{"compound": "Al2Te5", "space_group": "C2/m", "system": "for T = 600 K", "method": "r²SCAN+rVV10", "lattice thermal conductivity (a) [W/(m K)]": 0.38, "lattice thermal conductivity (b) [W/(m K)]": 3.1, "lattice thermal conductivity (c) [W/(m K)]": 0.60}
{"compound": "P3Ru", "space_group": "P-1", "system": "for T = 600 K", "method": "r²SCAN", "lattice thermal conductivity [W/(m K)]": 15, "isotopically pure lattice thermal conductivity [W/(m K)]": 15, "lattice thermal conductivity in 100 nm grains [W/(m K)]": 8.7, "lattice thermal diffusivity [mm²/s]": 5.8, "isochoric heat capacity [MJ/(m³ K)]": 2.56, "heat capacity weighted anharmonic linewidth percent of frequency": 0.58}
{"compound": "AgIn5O8", "space_group": "F-43m", "system": "for T = 300 K", "method": "r²SCAN", "lattice thermal conductivity [W/(m K)]": 2.2, "isotopically pure lattice thermal conductivity [W/(m K)]": 2.2, "lattice thermal conductivity in 100 nm grains [W/(m K)]": 1.8, "lattice thermal diffusivity [mm²/s]": 0.88, "isochoric heat capacity [MJ/(m³ K)]": 2.44, "heat capacity weighted anharmonic linewidth percent of frequency": 2.6}
{"compound": "LiO6TaTe", "space_group": "R3", "system": "for T = 600 K", "method": "r²SCAN", "lattice thermal conductivity [W/(m K)]": 6.3, "isotopically pure lattice thermal conductivity [W/(m K)]": 6.4, "lattice thermal conductivity in 100 nm grains [W/(m K)]": 5.0, "lattice thermal diffusivity [mm²/s]": 1.9, "isochoric heat capacity [MJ/(m³ K)]": 3.34, "heat capacity weighted anharmonic linewidth percent of frequency": 3.9}
{"compound": "nickelphosphide (trinickel phosphide)", "system": "for T = 600 K", "method": "r²SCAN", "remark": "metallic, and in good metals electrons carry most of the heat; the lattice part leaves out scattering by electrons, so may be too high", "lattice thermal conductivity [W/(m K)]": 1.6, "isotopically pure lattice thermal conductivity [W/(m K)]": 1.7, "lattice thermal conductivity in 100 nm grains [W/(m K)]": 1.5, "lattice thermal diffusivity [mm²/s]": 0.44, "isochoric heat capacity [MJ/(m³ K)]": 3.78, "heat capacity weighted anharmonic linewidth percent of frequency": 5.0}
{"compound": "zinc manganite", "space_group": "I41/amd", "system": "for T = 300 K", "method": "r²SCAN+U", "lattice thermal conductivity (a) [W/(m K)]": 22, "lattice thermal conductivity (b) [W/(m K)]": 22, "lattice thermal conductivity (c) [W/(m K)]": 12}
{"compound": "ordered AgIn0.5Al0.5Se2", "space_group": "I-4", "system": "for T = 300 K", "method": "r²SCAN+rVV10", "lattice thermal conductivity (a) [W/(m K)]": 0.53, "lattice thermal conductivity (b) [W/(m K)]": 0.53, "lattice thermal conductivity (c) [W/(m K)]": 0.44}
{"compound": "As2BaO8V", "space_group": "P21/c", "system": "for T = 300 K", "method": "r²SCAN+U", "lattice thermal conductivity (a) [W/(m K)]": 1.1, "lattice thermal conductivity (b) [W/(m K)]": 1.1, "lattice thermal conductivity (c) [W/(m K)]": 1.2}
{"compound": "Ni2O6SbSc", "space_group": "R3", "system": "for T = 600 K", "method": "r²SCAN+U", "lattice thermal conductivity [W/(m K)]": 6.4, "isotopically pure lattice thermal conductivity [W/(m K)]": 6.4, "lattice thermal conductivity in 100 nm grains [W/(m K)]": 4.3, "lattice thermal diffusivity [mm²/s]": 1.8, "isochoric heat capacity [MJ/(m³ K)]": 3.53, "heat capacity weighted anharmonic linewidth percent of frequency": 3.0}
{"compound": "Ga2S2Se2Zn", "space_group": "C2", "system": "for T = 600 K", "method": "r²SCAN", "lattice thermal conductivity (a) [W/(m K)]": 4.2, "lattice thermal conductivity (b) [W/(m K)]": 5.8, "lattice thermal conductivity (c) [W/(m K)]": 4.3}
{"compound": "Bi2Ca4O9", "space_group": "P-3c1", "system": "for T = 600 K", "method": "r²SCAN", "lattice thermal conductivity (a) [W/(m K)]": 3.1, "lattice thermal conductivity (b) [W/(m K)]": 3.1, "lattice thermal conductivity (c) [W/(m K)]": 2.6}
{"compound": "FMoO4P", "space_group": "C2/m", "system": "for T = 300 K", "method": "r²SCAN+U", "lattice thermal conductivity (a) [W/(m K)]": 4.1, "lattice thermal conductivity (b) [W/(m K)]": 6.7, "lattice thermal conductivity (c) [W/(m K)]": 3.7}
{"compound": "Ga3PSe3", "space_group": "Pmn21", "system": "at 300 K", "method": "r²SCAN", "lattice thermal conductivity [W/(m K)]": 7.4, "isotopically pure lattice thermal conductivity [W/(m K)]": 7.7, "lattice thermal conductivity in 100 nm grains [W/(m K)]": 4.4, "lattice thermal diffusivity [mm²/s]": 4.6, "isochoric heat capacity [MJ/(m³ K)]": 1.61, "heat capacity weighted anharmonic linewidth percent of frequency": 0.90}
{"compound": "lanthanum oxyorthosilicate", "space_group": "C2/c", "system": "for T = 600 K", "method": "r²SCAN", "lattice thermal conductivity [W/(m K)]": 1.2, "isotopically pure lattice thermal conductivity [W/(m K)]": 1.2, "lattice thermal conductivity in 100 nm grains [W/(m K)]": 1.1, "lattice thermal diffusivity [mm²/s]": 0.49, "isochoric heat capacity [MJ/(m³ K)]": 2.45, "heat capacity weighted anharmonic linewidth percent of frequency": 5.8}
{"compound": "CrInSe3", "space_group": "Pnma", "system": "for T = 300 K", "method": "r²SCAN+rVV10", "lattice thermal conductivity [W/(m K)]": 5.9, "isotopically pure lattice thermal conductivity [W/(m K)]": 6.0, "lattice thermal conductivity in 100 nm grains [W/(m K)]": 3.2, "lattice thermal diffusivity [mm²/s]": 3.9, "isochoric heat capacity [MJ/(m³ K)]": 1.51, "heat capacity weighted anharmonic linewidth percent of frequency": 1.1}
{"compound": "CZTS", "space_group": "P-42m", "system": "for T = 300 K", "method": "r²SCAN", "lattice thermal conductivity [W/(m K)]": 10, "isotopically pure lattice thermal conductivity [W/(m K)]": 10, "lattice thermal conductivity in 100 nm grains [W/(m K)]": 4.2, "lattice thermal diffusivity [mm²/s]": 5.2, "isochoric heat capacity [MJ/(m³ K)]": 1.91, "heat capacity weighted anharmonic linewidth percent of frequency": 2.0, "experiment": "Cu2ZnSnS4 (I-4): thermal conductivity = 5.1 W/(m K) (single crystal, 295 K, 3-omega method)"}
{"compound": "Bi2K2MgYb", "space_group": "P-4m2", "system": "for T = 600 K", "method": "r²SCAN+rVV10", "lattice thermal conductivity (a) [W/(m K)]": 0.91, "lattice thermal conductivity (b) [W/(m K)]": 0.91, "lattice thermal conductivity (c) [W/(m K)]": 0.47}
{"compound": "smithsonite (zinc carbonate)", "space_group": "R-3c", "system": "for T = 600 K", "method": "r²SCAN", "lattice thermal conductivity (a) [W/(m K)]": 2.9, "lattice thermal conductivity (b) [W/(m K)]": 2.9, "lattice thermal conductivity (c) [W/(m K)]": 2.8}
{"compound": "chromium(III) tetraphosphate", "space_group": "P21/c", "system": "for T = 300 K", "method": "r²SCAN+U", "lattice thermal conductivity (a) [W/(m K)]": 2.5, "lattice thermal conductivity (b) [W/(m K)]": 3.3, "lattice thermal conductivity (c) [W/(m K)]": 2.6}
{"compound": "F4FeZn", "space_group": "Cmmm", "system": "for T = 300 K", "method": "r²SCAN+U", "lattice thermal conductivity [W/(m K)]": 7.0, "isotopically pure lattice thermal conductivity [W/(m K)]": 7.0, "lattice thermal conductivity in 100 nm grains [W/(m K)]": 5.7, "lattice thermal diffusivity [mm²/s]": 2.3, "isochoric heat capacity [MJ/(m³ K)]": 3.02, "heat capacity weighted anharmonic linewidth percent of frequency": 3.4}
{"compound": "ordered NiPSe1.5S1.5", "space_group": "P1", "system": "for T = 300 K", "method": "r²SCAN+rVV10", "lattice thermal conductivity [W/(m K)]": 6.8, "isotopically pure lattice thermal conductivity [W/(m K)]": 6.8, "lattice thermal conductivity in 100 nm grains [W/(m K)]": 3.6, "lattice thermal diffusivity [mm²/s]": 3.7, "isochoric heat capacity [MJ/(m³ K)]": 1.83, "heat capacity weighted anharmonic linewidth percent of frequency": 1.3}
{"compound": "BiGaTe", "space_group": "Pm", "system": "for T = 600 K", "method": "r²SCAN+rVV10", "lattice thermal conductivity [W/(m K)]": 1.2, "isotopically pure lattice thermal conductivity [W/(m K)]": 1.2, "lattice thermal conductivity in 100 nm grains [W/(m K)]": 0.92, "lattice thermal diffusivity [mm²/s]": 1.0, "isochoric heat capacity [MJ/(m³ K)]": 1.18, "heat capacity weighted anharmonic linewidth percent of frequency": 2.4}
{"compound": "AgIn3P2Se2", "space_group": "P-4m2", "system": "for T = 300 K", "method": "r²SCAN+rVV10", "lattice thermal conductivity (a) [W/(m K)]": 2.1, "lattice thermal conductivity (b) [W/(m K)]": 2.1, "lattice thermal conductivity (c) [W/(m K)]": 0.63}
{"compound": "Br6Na3Sc", "space_group": "P-31c", "system": "for T = 300 K", "method": "r²SCAN+rVV10", "lattice thermal conductivity (a) [W/(m K)]": 0.50, "lattice thermal conductivity (b) [W/(m K)]": 0.50, "lattice thermal conductivity (c) [W/(m K)]": 0.64}
{"compound": "BiPtSc", "space_group": "F-43m", "system": "for T = 300 K", "method": "r²SCAN", "lattice thermal conductivity [W/(m K)]": 12, "isotopically pure lattice thermal conductivity [W/(m K)]": 12, "lattice thermal conductivity in 100 nm grains [W/(m K)]": 5.9, "lattice thermal diffusivity [mm²/s]": 6.9, "isochoric heat capacity [MJ/(m³ K)]": 1.75, "heat capacity weighted anharmonic linewidth percent of frequency": 0.54}
{"compound": "Sr6TeSe3S2", "space_group": "C2/m", "system": "at 600 K", "method": "r²SCAN+rVV10", "lattice thermal conductivity (a) [W/(m K)]": 2.3, "lattice thermal conductivity (b) [W/(m K)]": 2.7, "lattice thermal conductivity (c) [W/(m K)]": 2.3}
{"compound": "BiCuSe2", "space_group": "Pnma", "system": "for T = 300 K", "method": "r²SCAN+rVV10", "lattice thermal conductivity [W/(m K)]": 1.5, "isotopically pure lattice thermal conductivity [W/(m K)]": 1.5, "lattice thermal conductivity in 100 nm grains [W/(m K)]": 1.0, "lattice thermal diffusivity [mm²/s]": 0.94, "isochoric heat capacity [MJ/(m³ K)]": 1.63, "heat capacity weighted anharmonic linewidth percent of frequency": 4.6}
{"compound": "Cu2NiGeO4", "space_group": "P2/m", "system": "at 600 K", "method": "r²SCAN+U", "lattice thermal conductivity (a) [W/(m K)]": 7.7, "lattice thermal conductivity (b) [W/(m K)]": 8.3, "lattice thermal conductivity (c) [W/(m K)]": 16}
{"compound": "BaBrMnO2", "space_group": "Cmcm", "system": "for T = 600 K", "method": "r²SCAN+U", "lattice thermal conductivity (a) [W/(m K)]": 1.9, "lattice thermal conductivity (b) [W/(m K)]": 0.68, "lattice thermal conductivity (c) [W/(m K)]": 4.6}
{"compound": "BeP2", "space_group": "P21/c", "system": "at 600 K", "method": "r²SCAN", "lattice thermal conductivity [W/(m K)]": 33, "isotopically pure lattice thermal conductivity [W/(m K)]": 33, "lattice thermal conductivity in 100 nm grains [W/(m K)]": 13, "lattice thermal diffusivity [mm²/s]": 14, "isochoric heat capacity [MJ/(m³ K)]": 2.34, "heat capacity weighted anharmonic linewidth percent of frequency": 0.74}
{"compound": "triclinic copper tungstate", "system": "for T = 600 K", "method": "r²SCAN", "lattice thermal conductivity [W/(m K)]": 3.5, "isotopically pure lattice thermal conductivity [W/(m K)]": 3.5, "lattice thermal conductivity in 100 nm grains [W/(m K)]": 2.9, "lattice thermal diffusivity [mm²/s]": 1.0, "isochoric heat capacity [MJ/(m³ K)]": 3.40, "heat capacity weighted anharmonic linewidth percent of frequency": 3.9}
{"compound": "Ge2Sb2Se5", "space_group": "P-3m1", "system": "for T = 300 K", "method": "r²SCAN+rVV10", "lattice thermal conductivity [W/(m K)]": 1.6, "isotopically pure lattice thermal conductivity [W/(m K)]": 1.6, "lattice thermal conductivity in 100 nm grains [W/(m K)]": 1.4, "lattice thermal diffusivity [mm²/s]": 0.99, "isochoric heat capacity [MJ/(m³ K)]": 1.58, "heat capacity weighted anharmonic linewidth percent of frequency": 4.0}